- orthorhombic Y₂NiPd (Pmc2₁, no. 26): DFT (r2SCAN) rigidity modulus 24.1 GPa, E 66.1 GPa, lateral contraction ratio ν 0.37, ρ_calc 6.72 g cm⁻³, modulus of hydrostatic compression 83.8 GPa, A^U 1.3
- monoclinic Ba₂GeO₄ (P2₁/c, no. 14): DFT (r2SCAN) rigidity modulus 34 GPa, E 87 GPa
- tetragonal RuPdGa₂ (P4/mmm, no. 123): DFT (r2SCAN) rigidity modulus 74.5 GPa, E 198 GPa, lateral contraction ratio ν 0.33, ρ_calc 10.3 g cm⁻³, modulus of hydrostatic compression 189 GPa, A^U 0.09
- Rb4GeO4 (P21/c): DFT (r2SCAN) rigidity modulus 11.1 GPa, E 29.7 GPa, lateral contraction ratio ν 0.33, ρ_calc 4.24 g cm⁻³, modulus of hydrostatic compression 28.4 GPa, A^U 1.1
- orthorhombic Li₂MnSiO₄ (Pmn2₁, no. 31): r2SCAN+U rigidity modulus 46.7 GPa, E 120 GPa, lateral contraction ratio ν 0.29, ρ_calc 3.19 g cm⁻³, modulus of hydrostatic compression 91.3 GPa, A^U 0.24
- Y2NbIr4Ga3 (P-4m2): DFT (r2SCAN) rigidity modulus 31.9 GPa, E 89.5 GPa, lateral contraction ratio ν 0.40, ρ_calc 11.3 g cm⁻³, modulus of hydrostatic compression 151 GPa
- Y6Sb3AsS2 (C2/m): r2SCAN+rVV10 rigidity modulus 49.4 GPa, E 122 GPa, lateral contraction ratio ν 0.24, ρ_calc 5.59 g cm⁻³, modulus of hydrostatic compression 77.2 GPa, A^U 0.86
- rhombohedral ordered YSb₀.₂P₀.₈ (R3̄m, no. 166): DFT (r2SCAN) rigidity modulus 56.2 GPa, E 138 GPa, lateral contraction ratio ν 0.23, ρ_calc 4.75 g cm⁻³, modulus of hydrostatic compression 84.4 GPa, A^U 0.51
- orthorhombic NbW₃ (Immm, no. 71): DFT (r2SCAN) rigidity modulus 127 GPa, E 331 GPa, lateral contraction ratio ν 0.30, ρ_calc 16.4 g cm⁻³, modulus of hydrostatic compression 281 GPa, A^U 0.12
- orthorhombic LaPd₄Ge (Cmmm, no. 65): DFT (r2SCAN) rigidity modulus 37.1 GPa, E 102 GPa, lateral contraction ratio ν 0.38, ρ_calc 9.72 g cm⁻³, modulus of hydrostatic compression 136 GPa, A^U 0.98
- orthorhombic YNi₅Si₂ (Immm, no. 71): DFT (r2SCAN) rigidity modulus 80.6 GPa, E 208 GPa, lateral contraction ratio ν 0.29, ρ_calc 6.95 g cm⁻³, modulus of hydrostatic compression 164 GPa, A^U 0.52
- monoclinic Tl₂Cu₂ZrTiTe₆ (C2/m, no. 12): DFT (r2SCAN) rigidity modulus 17 GPa, E 45 GPa
- orthorhombic Sc₂ZrN₃ (Immm, no. 71): DFT (r2SCAN) rigidity modulus 176 GPa, E 421 GPa, lateral contraction ratio ν 0.20, ρ_calc 5.33 g cm⁻³, modulus of hydrostatic compression 231 GPa, A^U 0.00
- hexagonal Rb₆HgSe₄ (P6₃mc, no. 186): r2SCAN+rVV10 rigidity modulus 8.4 GPa, E 22.0 GPa, lateral contraction ratio ν 0.31, ρ_calc 4.23 g cm⁻³, modulus of hydrostatic compression 18.5 GPa, A^U 0.56 [expt.: density 4.192 g/cm³ (hexagonal, X-ray density)]
- tetragonal TiTaMo₂ (P4/mmm, no. 123): DFT (r2SCAN) rigidity modulus 31.9 GPa, E 91.0 GPa, lateral contraction ratio ν 0.43, ρ_calc 10.8 g cm⁻³, modulus of hydrostatic compression 209 GPa, A^U 1.4
- monoclinic Mg₈IrCu₂ (C2/m, no. 12): DFT (r2SCAN) rigidity modulus 28.6 GPa, E 73.5 GPa, lateral contraction ratio ν 0.28, ρ_calc 4.28 g cm⁻³, modulus of hydrostatic compression 55.3 GPa, A^U 1.1
- orthorhombic Sr₃LaV₂O₈ (Amm2, no. 38): r2SCAN+U rigidity modulus 80.2 GPa, E 203 GPa, lateral contraction ratio ν 0.26, ρ_calc 5.61 g cm⁻³, modulus of hydrostatic compression 144 GPa, A^U 0.02
- C16 Zr2Ni (I4/mcm): r2SCAN+rVV10 rigidity modulus 19 GPa, E 53 GPa [expt.: Zr2Ni (I4/mcm): Young's modulus 76.82 GPa (polycrystal, film, nanoindentation)]
- monoclinic ZrTi₅C₆ (C2/m, no. 12): DFT (r2SCAN) rigidity modulus 182 GPa, E 441 GPa
- cubic SrYRh₄ (F4̄3m, no. 216): DFT (r2SCAN) rigidity modulus 52.4 GPa, E 140 GPa, lateral contraction ratio ν 0.34, ρ_calc 8.95 g cm⁻³, modulus of hydrostatic compression 142 GPa, A^U 0.19
- hexagonal V₂PtN (P6₃/mmc, no. 194): DFT (r2SCAN) rigidity modulus 116 GPa, E 299 GPa
- SrNi4As3 (P4/mmm): DFT (r2SCAN) rigidity modulus 28.6 GPa, E 77.8 GPa, lateral contraction ratio ν 0.36, ρ_calc 6.84 g cm⁻³, modulus of hydrostatic compression 91.3 GPa, A^U 0.82
- cubic ordered V₃In₀.₅Ga₀.₅ (Pm3̄, no. 200): DFT (r2SCAN) rigidity modulus 61.1 GPa, E 157 GPa, lateral contraction ratio ν 0.28, ρ_calc 6.79 g cm⁻³, modulus of hydrostatic compression 121 GPa, A^U 0.07
- Pt8Al21 (I41/a): DFT (r2SCAN) rigidity modulus 71.3 GPa, E 184 GPa, lateral contraction ratio ν 0.29, ρ_calc 7.87 g cm⁻³, modulus of hydrostatic compression 146 GPa, A^U 0.02